Simulation summary

Compound  Symmetry  experimental value  Theory  Result
potassium lithium strontium hydride KLi₂SrH₅  #123  -  r²SCAN  hull distance 38 meV atom⁻¹; cohesion energy 2.41 eV atom⁻¹; mass per unit volume 1.94 g/cc
spinel Co₃Se₄  #227  density 6.17 g/cm³ (bornhardtite)  r²SCAN  hull distance 0.0 meV atom⁻¹; cohesion energy 3.81 eV atom⁻¹; mass per unit volume 6.58 g/cc
Pb₄IF₇  #63  -  r²SCAN  hull distance 2 meV atom⁻¹; cohesion energy 3.90 eV atom⁻¹; mass per unit volume 7.90 g/cc; formation energy with SOC -2.217 eV atom⁻¹
BaLaNpO6  P-31c  -  r²SCAN  hull distance 102 meV atom⁻¹; cohesion energy 6.18 eV atom⁻¹; mass per unit volume 6.10 g/cc; formation energy with SOC -3.182 eV atom⁻¹
potassium lead uranium oxide K₂PbUO₆  #225  -  r²SCAN  hull distance 0.0 meV atom⁻¹; cohesion energy 5.00 eV atom⁻¹; mass per unit volume 6.74 g/cc; formation energy with SOC -2.298 eV atom⁻¹
calcium aluminum fluoride CaAlF₅  #71  -  r²SCAN  hull distance 16 meV atom⁻¹; cohesion energy 5.45 eV atom⁻¹; mass per unit volume 2.88 g/cc
NaYTe2  R-3m  -  r2SCAN+rVV10  hull distance 0.0 meV atom⁻¹; cohesion energy 4.20 eV atom⁻¹; mass per unit volume 4.89 g/cc; formation energy with SOC -1.569 eV atom⁻¹
hexagonal CsNiF₃  #194  -  r2SCAN+U  hull distance 8 meV atom⁻¹; mass per unit volume 4.69 g/cc
CdGeN₂  #122  -  r²SCAN  hull distance 10 meV atom⁻¹; cohesion energy 3.73 eV atom⁻¹; mass per unit volume 6.78 g/cc
strontium silver nickel fluoride SrAgNiF₆  #14  -  r2SCAN+U  hull distance 90 meV atom⁻¹; mass per unit volume 4.93 g/cc
BiTeBr  #186  BiTeBr (P3m1): density 6.65 g/cm³, formation enthalpy -127.2 kJ/mol (298 K, from decomposition vapour pressure data)  r2SCAN+rVV10  hull distance 0.0 meV atom⁻¹; cohesion energy 2.73 eV atom⁻¹; mass per unit volume 6.56 g/cc; formation energy with SOC -0.473 eV atom⁻¹
rubidium yttrium uranium sulfide Rb₂Y₂US₆  #12  -  r2SCAN+rVV10  hull distance 7 meV atom⁻¹; cohesion energy 5.24 eV atom⁻¹; mass per unit volume 3.99 g/cc; formation energy with SOC -2.072 eV atom⁻¹
lithium magnesium rhenium nitride LiMg₂ReN₄  #31  -  r²SCAN  hull distance 0.0 meV atom⁻¹; cohesion energy 4.79 eV atom⁻¹; mass per unit volume 4.90 g/cc; formation energy with SOC -0.821 eV atom⁻¹
CdGa2Br2Cl6  P-3  -  r2SCAN+rVV10  hull distance 36 meV atom⁻¹; cohesion energy 2.92 eV atom⁻¹; mass per unit volume 3.25 g/cc
francium lithium sulfide FrLi₃S₂  #12  -  r²SCAN  hull distance 23 meV atom⁻¹; mass per unit volume 3.78 g/cc; formation energy with SOC -1.397 eV atom⁻¹
lead tin telluride Pb₃SnTe₄  #31  -  r2SCAN+rVV10  hull distance 155 meV atom⁻¹; cohesion energy 3.13 eV atom⁻¹; mass per unit volume 6.55 g/cc; formation energy with SOC -0.226 eV atom⁻¹